[LAK] SrMnWO6 (space group P312) (remark: doubtful: it includes the strain energy of another functional's geometry): formation energy = -2.60 eV per atom
[DFT-r2SCAN] CaC2As2 (space group P-1, triclinic): formation energy = -0.48 eV per atom
[PET-OMat-S (machine-learned potential)] FeRh2In3 (space group P4/mmm, tetragonal) (remark: not the ground state): formation energy = -0.15 eV per atom
[DFT-HSE06] Hg8Cd7PdO16 (space group P2_1/c, monoclinic): formation energy = -0.62 eV per atom
[DFT-r2SCAN] Mg3Au2In (space group P4/mmm, tetragonal): formation energy = -0.46 eV per atom
[DFT-PBEsol] Ni4Sn3Sb (space group C2/m, monoclinic): formation energy = -0.33 eV per atom
[DFT-r2SCAN] sodium metatantalate (space group R3c, rhombohedral): formation energy = -2.90 eV per atom [expt.: NaTaO3 (orthorhombic perovskite, Pnma): formation enthalpy = -1378 kJ/mol (powder, 298 K, oxide melt solution calorimetry with thermochemical cycle)]
[DFT (LDA)] BaCaIr2N2 (space group P-4m2, tetragonal): formation energy = -0.77 eV per atom